At the r2SCAN level, Ba₇B₁₆O₃₁ [#5] shows a V/N of 13.8 Å3/atom.

According to HSE06, Ta2SiO7 [C2] has a theoretical minimum direct energy gap of 5.24 eV.

According to GW (G₀W₀@PBE), zinc-blende CdS [F-43m] (+3% biaxial strain in the (001) plane) has a theoretical band gap of 1.61 eV. In experiments on unstrained CdS (sphalerite, F-43m), the band gap is 2.4 eV.

At the r2SCAN level, La₃CuGe₂ (lanthanum copper germanide) [#62] shows a net magnetization of 0.31 μB/atom.

At the r2SCAN level, LiCuIn₂O₄ (lithium copper indium oxide) [#164] shows a net magnetization of 0.00 μB/atom.

According to r2SCAN+U, MnF₄ (manganese fluoride) [#139] has a formation energy per atom of -2.33 eV atom⁻¹. In the lab, MnF4 (phase not stated) shows a formation enthalpy of -1108 kJ/mol, or -2.297 eV/atom (298 K).

At the PBEsol level, YAlN₂ (yttrium aluminum nitride) [#156] (biaxially strained by +1.5% in the (0001) plane) shows a lattice parameter a of 3.514 Å, a lattice parameter c of 5.338 Å, a calculated density of 4.186 g cm⁻³, a ⟨dNN⟩ of 1.984 Å, a distance from aluminum to the closest atom in its first coordination shell of 1.856 Å and a largest Al–ligand distance in the first coordination shell of 2.078 Å.

At the PBEsol level, TaWNb₂ intermetallic [#216] shows a calculated density of 13.47 g cm⁻³, a ⟨dNN⟩ of 2.804 Å, a lattice parameter a of 6.475 Å and an average nearest-neighbor distance at the 8-coordinate Nb site of 2.804 Å.

According to PBE, AuPd₂InSn₂ intermetallic [#164] has an average DOS within approximately ±0.2 eV of the Fermi level of 0.370 states/eV per atom.

At the PBE+D3 level, zinc-blende ZnO (biaxially strained by +1.5% in the (111) plane) shows a theoretical smallest valence-to-conduction band gap at the same k-point of 0.570 eV. Experiment gives unstrained ZnO (zinc blende, F-43m) a band gap of 3.27 eV.

According to r2SCAN+rVV10, Tl₂Cr₂O₇ (thallium chromium oxide) [#2] has a V/N of 15.9 Å3/atom. As measured, it has a volume of 16.72 Å³/atom (diffraction).

At the r2SCAN level, Cr₂WN₄ (chromium tungsten nitride) [#227] shows a net magnetization of 0.00 μB/atom.

According to r2SCAN+rVV10, CsCu2I3 [Cmcm] has a formation energy per atom of -0.72 eV atom⁻¹.

At the HSE06 level, NbAuZn [F-43m] shows a net magnetization of 0.00 μB/atom.

At the PBEsol level, TiMoSi [I41md] shows a lowest optical-branch frequency at the BZ center (negative for an imaginary mode) of -126.0 cm^-1.

According to PBE, tetragonal Cr₂B has a V/N of 9.4 Å3/atom. As measured, Cr2B (I4/mcm) has a volume of 9.67 Å³/atom (diffraction).

At the r2SCAN level, BaMg₄Ge₃ (barium magnesium germanide) [#123] shows a bulk elastic modulus of 52 GPa.

According to rSCAN, TiPdGe [F-43m] has a formation energy per atom of -0.67 eV atom⁻¹.

According to r2SCAN+rVV10, IrReAs2Te2 [P21] has a calculated density of 10.70 g cm⁻³ and an energy of cohesion of 4.76 eV atom⁻¹.

According to r2SCAN, CsNaSn2 [P21/c] has a calculated density of 4.13 g cm⁻³, a ΔE vs. competing phases of -5 meV/atom and an energy of cohesion of 2.43 eV atom⁻¹.

According to r2SCAN, K2Pb2O3 [I213] has an optical dielectric constant of 4.69, a lowest optical phonon frequency of 56 cm^-1 and a maximum phonon frequency ω_max at Γ (with NAC) of 618 cm^-1.

At the r2SCAN+rVV10 level, Zn₂Mn₃CrO₈ (zinc manganese chromium oxide) [#12] shows a maximum local magnetic moment of 3.25 Bohr magnetons, a volume magnetization μ0M of 0.56 T, an absolute DOS spin polarization at EF of 99 % and an energy change from FM to the most stable non-FM ordering of -38 meV per magnetic atom.

At the r2SCAN level, Bi₂Ca₃Ge₃O₁₂ [#230] shows a V/N of 13.7 Å3/atom.

According to VASP (PBEsol with hybrid band edges), CdTe:Li (N_Li = 10^16.9 cm⁻³, T_growth = 650 °C, anion share = 1) has a log₁₀(p/cm⁻³) of 16.74, an acceptor level measured from the valence-band edge of 0.0498 eV, a log10 of the compensating charge concentration in cm⁻³ of 16.09 and a dopant supersaturation of -0.659 eV.